With r2SCAN+rVV10, we obtain for F-43m BN(110) on I41/amd HfSiO4(110) a W_sep of 1.21 J m⁻², a shortest film–substrate distance of 1.52 Å and a dipole potential step across the interface of 1.47 eV. With DFT-PBEsol, we obtain for hexagonal TaSn [P6/mmm] an electronic density of states near the Fermi level (within about 0.2 eV) of 0.591 states/eV per atom, an intraband plasma frequency ωp (isotropic average) of 3.396 eV, an in-plane Drude plasma frequency of 3.852 eV, a Drude ħω_p (c-axis component) of 2.221 eV, a product of resistivity and electron mean free path, averaged over directions of 18.80 10⁻¹⁶ Ω m² and a ρλ figure of merit for basal-plane transport of 14.55 10⁻¹⁶ Ω m². Calculations on trigonal TeS2 [P-3m1] with hybrid DFT (HSE06) yield a calculated bandgap energy of 0.68 eV. With DFT (r2SCAN), we obtain for tetragonal Na2CaPaF8 [I-4m2] a distance to the convex hull of 15 meV per atom, a cohesive energy (E_coh) of 5.28 eV per atom, a mass per unit volume of 4.73 g/cm^3 and a formation enthalpy with spin-orbit coupling of -3.792 eV per atom. With DFT (r2SCAN), we obtain for orthorhombic Fe3Ge [Pmmn] a maximum local magnetic moment of 2.72 Bohr magnetons, a volume magnetization μ0M of 1.85 T, a magnitude of the spin polarisation of the Fermi-level density of states of 24 % and an E(lowest non-FM order) − E(FM) of 30.9 meV per magnetic atom. Experimentally, Fe3Ge (Pm-3m) has an ordered moment of 2.2 μB (for Fe, by magnetisation measurements). Experimentally, Fe3Ge (hexagonal D0_19 (ε), P63/mmc) has a saturation moment per atom of 1.65 μB (0 K). Calculations on monoclinic LiAc2NbO6 [P21/c] with DFT (r2SCAN) yield an effective mass of electrons of 2.10 m_0. With PET-MAD-S 1.6 (machine-learned potential), we obtain for Al2Zr2Zn [I4/mmm] an elastic constant C44 of 91.74 GPa, a Poisson's ratio from the Hill-averaged bulk and shear moduli of 0.300, a polycrystalline longitudinal sound velocity of 5.473 km s⁻¹, a speed of sound (shear waves, polycrystal) of 2.924 km s⁻¹ and an elastic-constant Debye temperature TD of 370.4 K. With DFT (r2SCAN), we obtain for johachidolite CaAlB3O7 (temperature: 300 K) a lattice contribution to the thermal conductivity along a within one grain of size 100 nm of 7.2 W/(m K), a lattice contribution to the thermal conductivity along b within one grain of size 100 nm of 7.3 W/(m K) and an intragranular κ_lat along the c axis (grain size 100 nm) of 6.7 W/(m K). Calculations on SmCu2O4 [C2/c] with r2SCAN shifted to the HSE06 gap (remark: 4f levels left out) yield a calculated offset of the absorption onset above the band gap of 0.04 eV, an E_onset (direct absorption, α = 10/μm) of 1.94 eV, a direct-transition absorption coefficient α(589 nm) of 16 per μm and an ideal PCE at 0.5 μm absorber thickness (direct transitions only) of 21.7 %. Calculations on orthorhombic Cu2GeS3 [Imm2] (uniaxial [001] strain of +1.2%) with DFT (r2SCAN) yield a volume per atom of 18.4 Å3/atom. Calculations on monoclinic HgIn5Br6 [C2/m] with hybrid DFT (HSE06) yield a calculated bandgap energy of 0.58 eV. Calculations on electron carriers in triclinic BaGeB2S6 [P1] with HSE06 with spin–orbit coupling yield a S (600 K, doping 1e+18 cm⁻³) of -690 uV/K, a S (600 K, doping 1e+19 cm⁻³) of -492 uV/K, a S (600 K, doping 1e+20 cm⁻³) of -296 uV/K and a S (600 K, doping 1e+21 cm⁻³) of -120 uV/K. With OFR2, we obtain for D1a WNi4 ((110) biaxial strain, ε = +1.5%) an electronic density of states near the Fermi level (within about 0.2 eV) of 0.960 states/eV per atom. With DFT (r2SCAN), we obtain for La2MnPd9 [P4/mmm] a n(Pd 4d) per atom summed over filled states of 9.3 and a centroid of the occupied Pd 4d PDOS (EF = 0) of -2.54 eV. With r2SCAN with HSE06 band edges, we obtain for Pt vacancy in TlPt2Se3 [P-3m1] (site 3e at 0.5 0 0, in the growth that favours it most) (remark: further charges may be stable) a formation energy in the +2 charge state with the Fermi level at the valence band maximum of 1.25 eV, a formation energy in the 0 charge state with the Fermi level at the valence band maximum of 1.30 eV, a formation energy in the -1 charge state with the Fermi level at the valence band maximum of 1.51 eV and a formation energy in the -2 charge state with the Fermi level at the valence band maximum of 1.59 eV. With PET-MAD-S 1.6 (machine-learned potential), we obtain for A15 V3Au ((110) biaxial strain, ε = -0.8%) a lowest zone-center optical phonon frequency (negative if imaginary) of 74.95 cm-1.